Simulation summary

compound  space group  theory  remark  formation energy per atom [eV atom⁻¹]  measured
K2UHfN4  P2/m  r2SCAN meta-GGA  -  -1.25  -
K2HF  R-3m  r2SCAN+D4  -  -1.62  -
K3NS2O6·H2O  P-1  r2SCAN meta-GGA  -  -1.56  -
BaAgZn3  Fmm2  r2SCAN meta-GGA  -  -0.19  -
La4GeAsTe2  P2/m  r2SCAN+rVV10  -  -1.72  -
HfCu4Zn  F-43m  r2SCAN meta-GGA  -  -0.16  -
ZnIn4P4Se  R3m  SevenNet-0 (machine-learned potential)  -  -0.31  -
Cu2AgZn  P4mm  PET-MAD-S 1.6 (machine-learned potential)  -  0.00  -
PoSe2  C2/m  HSE06+D3  -  -0.06  -
Al4Sb3Se  Pmm2  SevenNet-l3i5 (machine-learned potential)  -  -0.07  -
klockmannite copper(II) selenide  P63/mmc  r2SCAN meta-GGA  -  -0.19  formation enthalpy -39.6 kJ/mol (at 298 K, by calorimetry)
HfZrLiZn  P4mm  r2SCAN+SOC  -  0.07  -
Sc4Ta3NbO16  C2  DFT-LDA  doubtful: it includes the strain energy of another functional's geometry  -3.60  -
Co2UN2  I41/amd  r2SCAN meta-GGA  -  -0.49  -
Mn3MoSe6  R-3  r2SCAN meta-GGA  -  -0.66  -
Tl3Pm2YSe6  C2/m  r2SCAN+rVV10  -  -1.60  -
CsRb2UF8  I-4m2  r2SCAN+U  -  -3.45  -
ordered Cd0.4Zn0.6O  I-4m2  r2SCAN+rVV10  doubtful: it includes the strain energy of another functional's geometry  -1.45  -
Sc2Mo  C2/m  r2SCAN meta-GGA  -  0.06  -
Sc2CF2  P-3m1  r2SCAN meta-GGA  doubtful: it includes the strain energy of another functional's geometry  -2.73  -
Ba4Cu3Ag  Pmm2  r2SCAN meta-GGA  -  -0.04  -
LiSm2YTe5  C2/m  r2SCAN+rVV10  -  -1.62  -
Na3Mg3Hf7TaN14  R3  r2SCAN meta-GGA  -  -1.55  -
SrMoPO2  P4/mmm  GGA-PBEsol  -  -1.59  -